First-principles data

Crystal & Space group & System & Method & Remark & Result & observed \\
\hline
PdNi3S4 & P-43m & - & PET-OMat-S (machine-learned potential) & - & minimum optical phonon frequency ω_min at the Γ point (imaginary modes negative) 103.8 cm⁻¹ & - \\
RuPt & P4/mmm & applied [001]–[100] shear of +3.38% & r2SCAN & - & minimum optical phonon frequency ω_min at the Γ point (imaginary modes negative) 146.9 cm⁻¹ & - \\
Sn₂PbSi & P6̄m2 & - & PBEsol & - & minimum optical phonon frequency ω_min at the Γ point (imaginary modes negative) 17.33 cm⁻¹ & - \\
MgPb₂Se₃ & P3̄m1 & - & SevenNet-l3i5 (machine-learned potential) & - & minimum optical phonon frequency ω_min at the Γ point (imaginary modes negative) 39.51 cm⁻¹ & - \\
CuInSSe & I2₁2₁2₁ & uniaxial strain ε = -1.5% along [001] & PBEsol & - & minimum optical phonon frequency ω_min at the Γ point (imaginary modes negative) 60.65 cm⁻¹ & - \\
CuZn₂AlSe₄ & I4̄2m & - & PBEsol & - & minimum optical phonon frequency ω_min at the Γ point (imaginary modes negative) 65.29 cm⁻¹ & - \\
monoclinic WO3 & P21/c & -2% uniaxial strain along [100] & HSE06 & doubtful: the cell isn't fully relaxed & minimum optical phonon frequency ω_min at the Γ point (imaginary modes negative) 39.46 cm⁻¹ & - \\
Ag₂ScInBr₆ & R3 & - & PBEsol & - & minimum optical phonon frequency ω_min at the Γ point (imaginary modes negative) 32.52 cm⁻¹; average ε_∞ 5.631; direction-averaged n(0) 2.373 & - \\
Sr₃PbSe₄ & P4/mmm & +1% biaxial strain parallel to (001) & r2SCAN & - & minimum optical phonon frequency ω_min at the Γ point (imaginary modes negative) -30.26 cm⁻¹; average ε_∞ 6.701; direction-averaged n(0) 2.589 & - \\
ScPdCuGe₂ & I4̄m2 & (001) biaxial strain, ε_∥ = -3.6%, ε_⊥ = 0 & r2SCAN & - & minimum optical phonon frequency ω_min at the Γ point (imaginary modes negative) 112.9 cm⁻¹ & - \\
PdMgSn & F4̄3m & - & PBEsol & - & minimum optical phonon frequency ω_min at the Γ point (imaginary modes negative) 155.4 cm⁻¹ & - \\
4H-SnS2 & P63mc & +1.5% shear strain between [1-100] and [11-20] & rVV10 & - & minimum optical phonon frequency ω_min at the Γ point (imaginary modes negative) 28.13 cm⁻¹ & - \\
CsNa2SbO4 & I-42m & - & LDA & - & minimum optical phonon frequency ω_min at the Γ point (imaginary modes negative) 91.61 cm⁻¹; average ε_∞ 3.119; direction-averaged n(0) 1.766; Δn (n_e − n_o) 0.018 & - \\
TiMo₂Pt & P4₂/mmc & - & PBEsol & - & minimum optical phonon frequency ω_min at the Γ point (imaginary modes negative) 55.73 cm⁻¹ & - \\
Mg₅ZnS₂Te₄ & P3m1 & +2.4% biaxial strain parallel to (0001) & HSEsol & - & minimum optical phonon frequency ω_min at the Γ point (imaginary modes negative) 25.28 cm⁻¹ & - \\
YNiCdSi₂ & I4̄m2 & - & MACE-MPA-0 (machine-learned potential) & - & minimum optical phonon frequency ω_min at the Γ point (imaginary modes negative) 81.56 cm⁻¹ & - \\
2H-MoTe₂ & P6₃/mmc & - & r2SCAN+rVV10 & - & minimum optical phonon frequency ω_min at the Γ point (imaginary modes negative) 23.73 cm⁻¹; average κ_L at room temperature 18.77 W/m·K; in-plane (⊥ c) lattice thermal conductivity at room temperature 26.90 W/m·K; mean phonon thermal conductivity κ_ph at room temperature, excluding phonon-isotope scattering 20.10 W/m·K & thermal conductivity 2.5 W/(m K) (single crystal, along c, 300 K, TDTR), thermal conductivity 19 W/(m K) (single crystal, in the basal plane, 300 K, beam-offset TDTR) \\
W₂RhNi₈ & C2/m & - & MACE-MPA-0 (machine-learned potential) & - & minimum optical phonon frequency ω_min at the Γ point (imaginary modes negative) 99.59 cm⁻¹ & - \\
HfRu₂Sb & P4/mmm & - & PET-MAD-S 1.6 (machine-learned potential) & - & minimum optical phonon frequency ω_min at the Γ point (imaginary modes negative) 91.21 cm⁻¹ & - \\
Rb₂AgIrCl₆ & P3̄m1 & - & r2SCAN & - & minimum optical phonon frequency ω_min at the Γ point (imaginary modes negative) 48.26 cm⁻¹ & - \\
Ca₃SeC₃ & P6̄m2 & uniaxial strain ∥ [0001]: -2.25%, transverse dimensions constant & SG4 & - & minimum optical phonon frequency ω_min at the Γ point (imaginary modes negative) 79.16 cm⁻¹ & - \\
RaMgSbH & P3m1 & - & HSE06 & - & minimum optical phonon frequency ω_min at the Γ point (imaginary modes negative) 78.57 cm⁻¹ & - \\
zircon-type LuPO₄ & I4₁/amd & pressure: 16 GPa & PBEsol & - & minimum optical phonon frequency ω_min at the Γ point (imaginary modes negative) -49.18 cm⁻¹ & - \\
YPt₃P & P4mm & - & PBEsol & - & minimum optical phonon frequency ω_min at the Γ point (imaginary modes negative) 78.67 cm⁻¹; basal-plane ρ_e-ph at room temperature 32.96 uOhm cm; e-ph resistivity at room temperature (I ∥ c) 27.38 uOhm cm; electron-phonon coupling constant λ 0.461; electron mean free path λ (300 K) 5.763 nm & - \\